Computed values

rock-salt SrSe (Fm-3m), on the r2SCAN+rVV10 structure / CAM-B3LYP / computed smallest valence-to-conduction band separation at the same k-point 6.60 eV; vs experiment: smallest direct gap = 4.47 eV (single crystal, optical spectra)
MgIr2O6 (P42/mnm) / HSE / computed smallest valence-to-conduction band separation at the same k-point 1.00 eV
Ba4HfRu3O12 (R-3m) / r²SCAN / computed smallest valence-to-conduction band separation at the same k-point 0.38 eV / computed band gap including spin-orbit coupling 0.30 eV
La2Te5O13 (P-1) / HSE / computed smallest valence-to-conduction band separation at the same k-point 4.38 eV / computed band gap including spin-orbit coupling 4.30 eV / computed lowest direct bandgap including spin-orbit interaction 4.33 eV
In3AsTe3 (Cm) / HSE / computed smallest valence-to-conduction band separation at the same k-point 0.45 eV / computed band gap including spin-orbit coupling 0.36 eV / computed lowest direct bandgap including spin-orbit interaction 0.36 eV
MgBe2Te3 (Cc) / HSE / computed smallest valence-to-conduction band separation at the same k-point 3.10 eV / computed band gap including spin-orbit coupling 2.47 eV / computed lowest direct bandgap including spin-orbit interaction 3.05 eV
GdBiO4 (P21/c) / r²SCAN / computed smallest valence-to-conduction band separation at the same k-point 1.34 eV / computed band gap including spin-orbit coupling 1.29 eV
Al2Ti3O5 (C2/c) / r2SCAN+U / computed smallest valence-to-conduction band separation at the same k-point 0.18 eV
rocksalt magnesium oxide / r2SCANh / computed smallest valence-to-conduction band separation at the same k-point 6.64 eV / density 3.63 g/cm^3 / decomposition energy (negative if stable) -1589 meV atom⁻¹; vs experiment: band gap = 7.8 eV (direct), density = 3.584 g/cm³ (X-ray diffraction)
TmY3Se3S3 (I213) / HSE (remark: 4f levels left out) / computed smallest valence-to-conduction band separation at the same k-point 2.82 eV
PdSCl4 (C2/c) / HSE / computed smallest valence-to-conduction band separation at the same k-point 1.37 eV / computed band gap including spin-orbit coupling 1.33 eV
wurtzite magnesium telluride (P63mc), cell and ions relaxed in r2SCAN+rVV10 / an optimally tuned hybrid with spin-orbit coupling / computed smallest valence-to-conduction band separation at the same k-point 3.98 eV; vs experiment: band gap = 3.49 eV (β, wurtzite, direct)
RbAuBr6 (P-1) / HSE / computed smallest valence-to-conduction band separation at the same k-point 2.26 eV / computed band gap including spin-orbit coupling 2.05 eV / computed lowest direct bandgap including spin-orbit interaction 2.22 eV
BaCuHg2F8 (P-1) / HSE / computed smallest valence-to-conduction band separation at the same k-point 3.79 eV / computed band gap including spin-orbit coupling 3.71 eV
RbPmTe2 (R-3m) / HSE (remark: 4f levels left out) / computed smallest valence-to-conduction band separation at the same k-point 2.73 eV / computed band gap including spin-orbit coupling 1.61 eV / computed lowest direct bandgap including spin-orbit interaction 2.52 eV
Cu2U3S7 (P63) / HSE / computed smallest valence-to-conduction band separation at the same k-point 1.37 eV
PbPr2I2 (R-3m) / HSE (remark: 4f levels left out) / computed smallest valence-to-conduction band separation at the same k-point 0.68 eV
Fe2OF3 (Imma) / r2SCAN+U / computed smallest valence-to-conduction band separation at the same k-point 1.93 eV
C21H14N2OS (P-1) / HSE / computed smallest valence-to-conduction band separation at the same k-point 3.63 eV / computed band gap including spin-orbit coupling 3.59 eV
Fr2KCeF6 (Fm-3m) / HSE / computed smallest valence-to-conduction band separation at the same k-point 3.40 eV
V(SeO3)2 (P21/c) / HSE / computed smallest valence-to-conduction band separation at the same k-point 2.33 eV
Ba2AmTiO6 (Fm-3m) / HSE / computed smallest valence-to-conduction band separation at the same k-point 2.78 eV
C4H12Cl9NW3 (P-3m1) / r2SCAN+rVV10 / computed smallest valence-to-conduction band separation at the same k-point 0.70 eV / computed band gap including spin-orbit coupling 0.61 eV
K3CuSb2 (P21/c) / HSE / computed smallest valence-to-conduction band separation at the same k-point 1.20 eV / computed band gap including spin-orbit coupling 1.13 eV
ScVO4 (Cmcm) / HSE / computed smallest valence-to-conduction band separation at the same k-point 4.71 eV / density 3.39 g/cm^3 / decomposition energy (negative if stable) -25 meV atom⁻¹; vs experiment: ScVO4 (I41/amd): optical gap = 3.49 eV (77 K, lowest band of the luminescence excitation spectrum), density = 3600 kg/m³, or 3.6 g/cm³
C22H14Cl2F4N6O2Zn (C2) / HSE / computed smallest valence-to-conduction band separation at the same k-point 3.33 eV / computed band gap including spin-orbit coupling 3.29 eV
SrTiV2O8 (P-3m1) / r²SCAN / computed smallest valence-to-conduction band separation at the same k-point 2.67 eV
LiAgNpBr6 (P-31c) / r2SCAN+U / computed smallest valence-to-conduction band separation at the same k-point 1.63 eV / computed band gap including spin-orbit coupling 1.55 eV
Mn6GePo4 (I4/mmm) / HSE / computed smallest valence-to-conduction band separation at the same k-point 1.19 eV
Cu2InBSe4 (I-42m) / r2SCANh / computed smallest valence-to-conduction band separation at the same k-point 0.76 eV / computed band gap including spin-orbit coupling 0.70 eV / density 5.81 g/cm^3 / decomposition energy (negative if stable) 27 meV atom⁻¹
Sc4V2O9 (P-3c1) / r2SCANh / computed smallest valence-to-conduction band separation at the same k-point 1.95 eV / density 4.24 g/cm^3 / decomposition energy (negative if stable) 47 meV atom⁻¹
Na2AgPtO4 (P2/m) / HSE / computed smallest valence-to-conduction band separation at the same k-point 1.86 eV / computed band gap including spin-orbit coupling 1.70 eV